Computed values

When B8O (No. 8) (T = 300 K) is calculated with r2SCAN, the κL,a is 130 W/m·K, the lattice thermal conductivity along the b axis is 110 W/m·K and the lattice thermal conductivity along [001] is 97 W/m·K. When Y2HfS5 (Pnma) is calculated with r2SCAN, the formation energy per atom is -2.17 eV atom⁻¹. When melt-quenched amorphous Al0.67Hf0.17La0.16O0.76N0.55 is calculated with r2SCAN+rVV10 (remark: a learned potential made the glass), the mass density is 5.13 g cm⁻³. We ran AM05 on Ti2ZnGe3(010) surface (No. 38) (slab thickness = 3.7 Å) and found that its work function φ is 4.08 eV. When LaY3O6 (No. 5) is calculated with r2SCAN, the Kurtz–Perry effective second-harmonic generation coefficient dKP is 0.36 pm/V, the maximum SHG coefficient d for parallel pump and harmonic polarizations is 0.62 pm/V and the Miller coefficient is 0.016 pm/V. We ran r2SCAN on Rh2InSi (No. 123) and found that its Vzz at the Si nucleus is -1.09 ×10²¹ V/m² and its electric field gradient asymmetry η at the silicon nucleus is 0.00. We ran PBEsol on H4MnBi3NS6 (No. 146) and found that its cell volume per atom is 18.5 A^3/atom. When the tetragonal LaOCl(001)/orthorhombic Sr2PdO3(001) interface is calculated with r2SCAN+rVV10, the work of separation is 0.45 J/m2, the shortest film–substrate distance is 2.96 Å and the interface dipole is 0.50 eV. We ran r2SCAN+rVV10 on La4GeSeS2 (P2/m) (remark: metallic, and in good metals electrons carry most of the heat) and found that its B/G ratio is 1.78, its longitudinal wave velocity is 4.74 km/s, its vt is 2.69 km/s, its mean acoustic wave velocity is 2.99 km/s, its Debye temperature (ΘD) is 295 K and its minimum lattice thermal conductivity is 0.62 W/m·K. Experiment gives K2HgSnSe4 (I-42m) at ambient pressure a volume of 28.27 Å³/atom (diffraction). When K2HgSnSe4 (I-42m) (at 4 GPa) is calculated with r2SCAN, the cell volume per atom is 25.6 A^3/atom. We ran r2SCAN on MnAl2Se3S (No. 1) (T = 300 K) and found that its κL,a is 6.4 W/m·K, its lattice thermal conductivity along the b axis is 6.9 W/m·K and its lattice thermal conductivity along [001] is 8.4 W/m·K. When melt-quenched amorphous 69.3ZrO2·23.5Al2O3·7.2Ta2O5 is calculated with r2SCAN+rVV10 (remark: a learned potential made the glass), the vibrational specific heat (harmonic, T = 100 K) is 0.170 J/(g K), the vibrational specific heat (harmonic, T = 150 K) is 0.274 J/(g K), the vibrational specific heat (harmonic, T = 200 K) is 0.360 J/(g K), the vibrational specific heat (harmonic, T = 250 K) is 0.426 J/(g K), the vibrational specific heat (harmonic, T = 300 K) is 0.476 J/(g K) and the vibrational specific heat (harmonic, T = 400 K) is 0.540 J/(g K). When FeTaTe3 (No. 11) is calculated with r2SCAN+rVV10, the energy barrier for interlayer sliding is 4.29 meV/Å^2. When Ca2LaAu (No. 63) is calculated with r2SCAN, the TMF is 9.8 K and the Weiss temperature θW is 9.7 K. We ran r2SCAN+rVV10 on the monoclinic Ni3Sn4(100)/tetragonal AgAlS2(110) interface (remark: this method failed a lab check: work of separation) and found that its work of separation is 1.68 J/m2. We ran r2SCAN on V3Ru (Immm) and found that its formation energy per atom is -0.34 eV atom⁻¹. We ran r2SCAN with HSE06 band edges on S_Hg in HgBeS2 (No. 33) (in the growth environment that most promotes this defect) and found that its defect formation energy of the +2 charge state for EF at the valence band edge is 0.80 eV, its defect formation energy of the +1 charge state for EF at the valence band edge is 1.06 eV, its defect formation energy of the 0 charge state for EF at the valence band edge is 1.86 eV, its defect formation energy of the -1 charge state for EF at the valence band edge is 3.44 eV and its defect formation energy of the -2 charge state for EF at the valence band edge is 5.16 eV. We ran r2SCAN on MgCu2Zn2 (No. 166) and found that its Cu 3d projected DOS at the Fermi level (states/eV per Cu atom) is 0.051 and its Zn 3d projected DOS at the Fermi level (states/eV per Zn atom) is 0.004. We ran r2SCAN+rVV10 on SnSiSe4 (P-42c) and found that its cell volume per atom is 27.7 A^3/atom. When Sc3RhB7 (No. 63) is calculated with r2SCAN, the scandium 3d occupation number per atom is 1.8, the occupied Sc 3d band center relative to the Fermi level is -2.85 eV, the rhodium 4d occupation number per atom is 7.9, the occupied Rh 4d band center relative to the Fermi level is -4.66 eV, the boron 2p occupation number per atom is 2.6 and the occupied B 2p band center relative to the Fermi level is -4.62 eV. When Rb2KCuF6 (Fm-3m) is calculated with r2SCAN shifted to the HSE06 gap, the refractive index n (λ → ∞) is 1.50, the high-frequency dielectric constant is 2.26, the RI at 589 nm is 1.52, the Vd is 34, the threshold energy for direct absorption of 1 per micrometer is 4.39 eV and the calculated offset of the absorption onset above the band gap is 0.00 eV. We ran r2SCAN on TlLu2F7 (Cmmm) and found that its average Bader charge of Tl is 0.91 e, its average Bader charge of Lu is 2.37 e and its average Bader charge of F is -0.81 e. We ran r2SCAN on the (10-11) surface of Pt3Te2 (R32) and found that its work function φ is 4.54 eV. When Ag3PdF6 (No. 14) is calculated with r2SCAN, the ΔE_hull is 7 meV atom⁻¹, the cohesive energy per atom is 3.12 eV atom⁻¹ and the ρ is 6.26 g cm⁻³.